{"formula": "rhombohedral Bi(11-20) surface", "sg": "R-3m, No. 166", "case": "6.9 Å slab", "xc": "PBE", "surface electron affinity χ [eV]": 4.3}
{"formula": "KNaPd", "sg": "Pnma, No. 62", "case": "start: r²SCAN", "xc": "G0W0@r2SCAN", "smallest direct quasiparticle gap from G0W0 on top of r2SCAN [eV]": 0.89, "Eg,dir − Eg (G0W0 on r2SCAN) [eV]": 0.19}
{"formula": "CoPt4CuAl2", "sg": "Amm2, No. 38", "case": "hydrogen at an interstitial site", "xc": "PBEsol", "H–host binding energy for a single guest atom [eV]": -0.53, "ΔV_rel(H_i) [Å3]": 3.0, "change in total magnetic moment of the cell on adding one H atom [Bohr magnetons]": -0.12}
{"formula": "Tl2Hg3S4", "sg": "C2/c", "xc": "r2SCAN+rVV10", "mean atomic volume [Å³ per atom]": 25, "experiment": "volume = 25.07 Å³/atom (293 K, diffraction)"}
{"formula": "ZrSiC2", "sg": "P3m1", "case": "+1.2% uniaxial strain along [11-20]", "xc": "PBEsol", "remark": "doubtful", "hole effective mass (harmonic mean over directions) [mₑ]": 0.278}
{"formula": "half-Heusler LuPdSb", "sg": "F-43m", "xc": "PET-OMat-S (machine-learned potential)", "heat of formation [eV/atom]": -1.1}
{"formula": "half-Heusler MgNiSb", "xc": "isotropic Eliashberg theory in PBEsol", "isotropic Migdal–Eliashberg critical temperature [K]": 0.0}
{"formula": "α-NiS", "case": "-0.8% uniaxial deformation along [1-100]", "xc": "PBEsol", "average transverse strain [%]": 0.338}
{"formula": "PbLaMgOsO6", "sg": "R3, No. 146", "xc": "r2SCAN", "mean atomic volume [Å³ per atom]": 12}
{"formula": "LuMgV2O6", "sg": "P1, No. 1", "xc": "r2SCAN+U", "total magnetic moment per atom [μ_B/atom]": 0.3}
{"formula": "D019 Ti3Al", "xc": "EAM (force field)", "mean atomic volume [Å³ per atom]": 17, "experiment": "volume = 16.72 Å³/atom (300 K, diffraction)"}
{"formula": "MgPdIn", "sg": "F-43m, No. 216", "xc": "PBEsol", "heat of formation [eV/atom]": -0.4}
{"formula": "NaLi2Sb", "sg": "Fm-3m, No. 225", "xc": "PBEsol", "lowest optical phonon frequency at Γ (imaginary shown as negative) [cm⁻¹]": 140.1, "average lattice thermal conductivity at 300 K [W/mK]": 3.601, "lattice thermal conductivity (κxx + κyy + κzz)/3 at 300 K with one isotope per element [W/mK]": 3.695}
{"formula": "WC", "sg": "P6_3/mmc, No. 194", "case": "spin-unpolarized", "xc": "r2SCAN", "heat of formation [eV/atom]": -0.1, "experiment": "WC (α, P-6m2): formation enthalpy = -9.67 kcal/mol (298.15 K)"}
{"formula": "rock-salt HfC", "case": "shear strain of +1.5% between the [001] and [110] directions", "xc": "r2SCAN", "mean density of states in a window of roughly ±0.2 eV centred on EF [states/eV per atom]": 0.123, "orientationally averaged unscreened plasma frequency [eV]": 3.696, "direction-averaged ρλ [10⁻¹⁶ Ω m²]": 27.56, "strain energy [meV atom⁻¹]": 1.650, "τ [GPa]": 2.810}
{"formula": "Na2MgSnS4", "sg": "P2/m, No. 10", "xc": "r2SCAN", "calculated lowest direct bandgap [eV]": 1.34, "calculated Eg^SOC [eV]": 1.09}
{"formula": "Li2SrSnSe4", "sg": "I-42m, No. 121", "xc": "PBE", "mean atomic volume [Å³ per atom]": 26}
{"formula": "LiF", "sg": "Fm-3m", "case": "+3% uniaxial strain along [001]", "xc": "PBEsol", "mean atomic volume [Å³ per atom]": 8, "experiment": "unstrained LiF (Fm-3m): volume = 8.17 Å³/atom (diffraction)"}
{"formula": "SnO2", "sg": "P2/m", "xc": "LDA", "heat of formation [eV/atom]": -1.9, "experiment": "SnO2 (P42/mnm): formation enthalpy = -577.6 kJ/mol (298 K)"}
{"formula": "Ta4NiP2", "sg": "Cmcm, No. 63", "xc": "r2SCAN", "calculated Eg [eV]": 0.0}
{"formula": "C14 Laves phase TaCo2(10-10) surface", "case": "8.3 Å slab", "xc": "PBE", "mean density of states in a window of roughly ±0.2 eV centred on EF [states/eV per atom]": 1.480, "spin polarisation in the vicinity of the Fermi level [%]": -2.86, "maximum site-projected spin moment [Bohr magnetons]": 0.821}
{"formula": "tetragonal Ruddlesden-Popper Sr3Hf2O7", "case": "+2% uniaxial deformation along [110]", "xc": "SevenNet-l3i5 (machine-learned potential)", "strain energy [meV atom⁻¹]": 3.382, "axial stress under uniaxial loading (tensile positive) [GPa]": 3.627}
{"formula": "YRuO4", "sg": "P2/c, No. 13", "xc": "r2SCAN", "D_calc [g/cc]": 5.84, "E_coh [eV/atom]": 5.91}
{"formula": "AgHg2NbF6", "sg": "P-31m, No. 162", "xc": "r2SCAN, from the optical spectrum", "intraband plasma frequency [eV]": 4.22}